Calculated properties

melt-quenched amorphous Si$_{0.72}$N$_{0.28}$ (2.377 g/cc) / r2SCAN+rVV10 (remark: a learned potential made the glass) / S$_{vib}$(300 K): 1.90 k_B per atom / E$_{ZPE}$: 80.4 meV per atom
NaAg$_2$ (space group Fd$\bar{3}$m) / r²SCAN / formation energy relative to the convex hull: 0.0 meV per atom / cohesive energy per atom: 2.35 eV per atom / electronic DOS g(E$_F$): 0.27 per eV per atom / bare Sommerfeld coefficient: 1.92 mJ/(mol K²) / mass density: 6.39 g/cm3 [expt.: Sommerfeld coefficient 2.7 mJ/(mol K²) (corrected for about 5 wt% of silver impurity, from the low-temperature heat capacity, on a polycrystal)]
Mg$_2$Au$_6$ZnAl (space group P$\bar{1}$) / r²SCAN / formation energy relative to the convex hull: 64 meV per atom / cohesive energy per atom: 3.26 eV per atom / electronic DOS g(E$_F$): 0.26 per eV per atom / bare Sommerfeld coefficient: 6.2 mJ/(mol K²) / mass density: 12.97 g/cm3 / heat of formation with spin-orbit effects included: -0.371 eV per atom
Ca$_8$Au$_2$Ga (space group Cm) / r²SCAN / formation energy relative to the convex hull: 80 meV per atom / cohesive energy per atom: 2.80 eV per atom / electronic DOS g(E$_F$): 0.56 per eV per atom / bare Sommerfeld coefficient: 14.6 mJ/(mol K²) / mass density: 3.71 g/cm3 / heat of formation with spin-orbit effects included: -0.412 eV per atom
ScMgNiIr (space group F$\bar{4}$3m) / r²SCAN / formation energy relative to the convex hull: 67 meV per atom / cohesive energy per atom: 4.96 eV per atom / electronic DOS g(E$_F$): 0.30 per eV per atom / bare Sommerfeld coefficient: 2.84 mJ/(mol K²) / mass density: 8.72 g/cm3 / heat of formation with spin-orbit effects included: -0.570 eV per atom
BaGeP (space group P21/m) / r2SCAN+rVV10 / formation energy relative to the convex hull: 64 meV per atom / cohesive energy per atom: 4.11 eV per atom / electronic DOS g(E$_F$): 0.40 per eV per atom / bare Sommerfeld coefficient: 2.85 mJ/(mol K²) / mass density: 4.51 g/cm3
Ag$_4$TeSe$_5$ (space group I4/m) / r²SCAN / isochoric heat capacity C$_V$ at T = 50 K: 136 J/(mol K) / isochoric heat capacity C$_V$ at T = 100 K: 208 J/(mol K) / isochoric heat capacity C$_V$ at T = 200 K: 238 J/(mol K) / isochoric heat capacity C$_V$ at T = 298 K: 244 J/(mol K) / isochoric heat capacity C$_V$ at T = 600 K: 248 J/(mol K) / isochoric heat capacity C$_V$ at T = 1000 K: 249 J/(mol K)
Mg6RuZn12 (space group R-3) / r²SCAN / formation energy relative to the convex hull: 95 meV per atom / cohesive energy per atom: 1.89 eV per atom / electronic DOS g(E$_F$): 0.29 per eV per atom / bare Sommerfeld coefficient: 12.7 mJ/(mol K²) / mass density: 5.48 g/cm3
La$_2$AuSi (space group P2$_1$/m) / r²SCAN / formation energy relative to the convex hull: 58 meV per atom / cohesive energy per atom: 4.78 eV per atom / electronic DOS g(E$_F$): 1.09 per eV per atom / bare Sommerfeld coefficient: 10.24 mJ/(mol K²) / mass density: 7.64 g/cm3 / heat of formation with spin-orbit effects included: -0.815 eV per atom
CaCoIn5 (space group P4/mmm) / r²SCAN / formation energy relative to the convex hull: 31 meV per atom / cohesive energy per atom: 2.92 eV per atom / electronic DOS g(E$_F$): 0.35 per eV per atom / bare Sommerfeld coefficient: 5.74 mJ/(mol K²) / mass density: 7.08 g/cm3
Sr2Ca3Zn2 (space group C2/m) / r²SCAN / formation energy relative to the convex hull: 31 meV per atom / cohesive energy per atom: 1.94 eV per atom / electronic DOS g(E$_F$): 0.73 per eV per atom / bare Sommerfeld coefficient: 12.11 mJ/(mol K²) / mass density: 2.77 g/cm3
CsCl-type LaTl (space group Pm-3m) / r²SCAN / isochoric heat capacity C$_V$ at T = 50 K: 36.2 J/(mol K) / isochoric heat capacity C$_V$ at T = 100 K: 45.6 J/(mol K) / isochoric heat capacity C$_V$ at T = 200 K: 48.8 J/(mol K) / isochoric heat capacity C$_V$ at T = 298 K: 49.4 J/(mol K) / isochoric heat capacity C$_V$ at T = 600 K: 49.8 J/(mol K) / isochoric heat capacity C$_V$ at T = 1000 K: 49.8 J/(mol K)
Ir$_6$Ga$_3$Sn$_2$B$_2$ (space group P$\bar{6}$2m) / r²SCAN / formation energy relative to the convex hull: 0.0 meV per atom / cohesive energy per atom: 5.81 eV per atom / electronic DOS g(E$_F$): 0.25 per eV per atom / bare Sommerfeld coefficient: 7.5 mJ/(mol K²) / mass density: 13.72 g/cm3 / heat of formation with spin-orbit effects included: -0.394 eV per atom
Ag$_3$Mg$_2$SbO$_6$ (space group P3$_1$12) / r²SCAN / average atomic volume at 300 K: 13.07 A^3/atom / ρ(300 K): 6.24 g/cm3 / static bulk modulus: 116 GPa / bulk modulus at 0 K: 113 GPa / bulk modulus at 300 K: 111 GPa / heat capacity C$_p$ at 300 K: 238 J/(mol K)
CaPO$_3$ (space group P2$_1$/c) / r²SCAN / isochoric heat capacity C$_V$ at T = 50 K: 13.5 J/(mol K) / isochoric heat capacity C$_V$ at T = 100 K: 38.5 J/(mol K) / isochoric heat capacity C$_V$ at T = 200 K: 69.5 J/(mol K) / isochoric heat capacity C$_V$ at T = 298 K: 86.5 J/(mol K) / isochoric heat capacity C$_V$ at T = 600 K: 109.5 J/(mol K) / isochoric heat capacity C$_V$ at T = 1000 K: 118.5 J/(mol K)
ScOCl (space group Pmmn) / r2SCAN+rVV10 / lattice vibrational entropy at 50 K: 6.0 J/(mol K) / lattice vibrational entropy at 100 K: 18.9 J/(mol K) / lattice vibrational entropy at 200 K: 46.2 J/(mol K) / lattice vibrational entropy at 298 K: 68.7 J/(mol K) / lattice vibrational entropy at 600 K: 115.5 J/(mol K) / lattice vibrational entropy at 1000 K: 152.4 J/(mol K)
Li7Sn3 (space group P21/m) / r²SCAN / formation energy relative to the convex hull: 0.0 meV per atom / cohesive energy per atom: 2.51 eV per atom / electronic DOS g(E$_F$): 0.16 per eV per atom / bare Sommerfeld coefficient: 3.7 mJ/(mol K²) / mass density: 3.69 g/cm3 / heat of formation with spin-orbit effects included: -0.432 eV per atom [expt.: density 3.72 g/cm³ (monoclinic, directly measured density)]
Pd$_2$In with 2/16 of the Pd sublattice occupied by Au / r²SCAN / relative formation volume: -11.41 % / formation energy (E$_{form}$): -0.5443 eV/atom / energy above the convex hull of competing phases: -0.0080 eV/atom
Gd$_2$RuO$_5$ (space group C2/m) / PET-OMat, harmonic, on a structure that the potential relaxed and DFT didn't / upper edge divided by lower edge of the lowest-frequency gap in the phonon spectrum computed with a machine-learning force field (1 without a gap): 1 / zero-point energy from a machine-learned potential: 56.7 meV per atom / vibrational entropy at 298 K from a machine-learning potential: 176.0 J/(mol K)
Sc$_4$SeS$_2$ (space group R$\bar{3}$m) / r²SCAN / lattice vibrational entropy at 50 K: 11.9 J/(mol K) / lattice vibrational entropy at 100 K: 52.5 J/(mol K) / lattice vibrational entropy at 200 K: 134.4 J/(mol K) / lattice vibrational entropy at 298 K: 194.6 J/(mol K) / lattice vibrational entropy at 600 K: 310.8 J/(mol K) / lattice vibrational entropy at 1000 K: 398.3 J/(mol K)
Hf3ZnAl2 (space group P4/mmm) / r²SCAN / formation energy relative to the convex hull: 94 meV per atom / cohesive energy per atom: 4.94 eV per atom / electronic DOS g(E$_F$): 0.82 per eV per atom / bare Sommerfeld coefficient: 11.58 mJ/(mol K²) / mass density: 9.91 g/cm3 / heat of formation with spin-orbit effects included: -0.318 eV per atom
Ti$_2$InC MAX phase, -2.25% uniaxial strain along [0001] / PBEsol+DMFT / Sommerfeld coefficient: 3.180 mJ/(mol K²)
Co$_2$PtAl$_4$ (space group Imm2) / PBEsol+DMFT / Sommerfeld coefficient: 10.829 mJ/(mol K²)
GaAlS$_3$ (space group R3c) / PET-OMAD-S (machine-learned potential) / lowest Γ-point phonon frequency excluding acoustic modes (imaginary reported as negative): 104.2 1/cm / linear CTE α$_{avg}$ (300 K): 9.742 ppm/K / Grüneisen coefficient at a temperature of 300 K: 1.336 / C$_p$ at 300 K: 111.75 J/(mol K) / absolute entropy at 298.15 K: 126.95 J/(mol K)
TlCu$_2$Te$_2$ (space group I4/mmm) / r²SCAN / formation energy relative to the convex hull: 0.0 meV per atom / cohesive energy per atom: 3.08 eV per atom / electronic DOS g(E$_F$): 0.33 per eV per atom / bare Sommerfeld coefficient: 3.90 mJ/(mol K²) / mass density: 7.79 g/cm3 / heat of formation with spin-orbit effects included: -0.170 eV per atom [expt.: formation enthalpy -0.191 eV/atom (298 K, EMF)]
ZrNiGe (space group Pnma) / r²SCAN / formation energy relative to the convex hull: 33 meV per atom / cohesive energy per atom: 5.56 eV per atom / electronic DOS g(E$_F$): 0.17 per eV per atom / bare Sommerfeld coefficient: 1.23 mJ/(mol K²) / mass density: 7.93 g/cm3
SrTiNi2 (space group P4/mmm) / r²SCAN / formation energy relative to the convex hull: 276 meV per atom / cohesive energy per atom: 4.00 eV per atom / electronic DOS g(E$_F$): 0.68 per eV per atom / bare Sommerfeld coefficient: 6.44 mJ/(mol K²) / mass density: 5.97 g/cm3
SrNi$_3$(CO$_3$)$_4$ (space group R32) / r2SCAN+U / isochoric heat capacity C$_V$ at T = 50 K: 46 J/(mol K) / isochoric heat capacity C$_V$ at T = 100 K: 138 J/(mol K) / isochoric heat capacity C$_V$ at T = 200 K: 248 J/(mol K) / isochoric heat capacity C$_V$ at T = 298 K: 310 J/(mol K) / isochoric heat capacity C$_V$ at T = 600 K: 412 J/(mol K) / isochoric heat capacity C$_V$ at T = 1000 K: 460 J/(mol K)
FeCo$_4$Mn (space group P6/mmm), +2.4% uniaxial strain along [0001] / PBEsol+DMFT / Sommerfeld coefficient: 77.10 mJ/(mol K²)
Co$_4$PtNi (space group P6/mmm), at 3 GPa / PBEsol+DMFT / Sommerfeld coefficient: 184.26 mJ/(mol K²)
Sc$_2$Ti$_2$Sb$_2$N (space group I4/mmm) / r²SCAN / formation energy relative to the convex hull: 83 meV per atom / cohesive energy per atom: 5.08 eV per atom / electronic DOS g(E$_F$): 0.48 per eV per atom / bare Sommerfeld coefficient: 7.98 mJ/(mol K²) / mass density: 5.73 g/cm3 / heat of formation with spin-orbit effects included: -1.182 eV per atom
Cm6OsO12 (space group R-3) / r²SCAN / formation energy relative to the convex hull: 0.0 meV per atom / cohesive energy per atom: 6.47 eV per atom / electronic DOS g(E$_F$): 0.67 per eV per atom / bare Sommerfeld coefficient: 1.90 ×10⁻⁴ k_B/K per atom / mass density: 11.21 g/cm3 / net magnetic moment: 0.00 μB per formula unit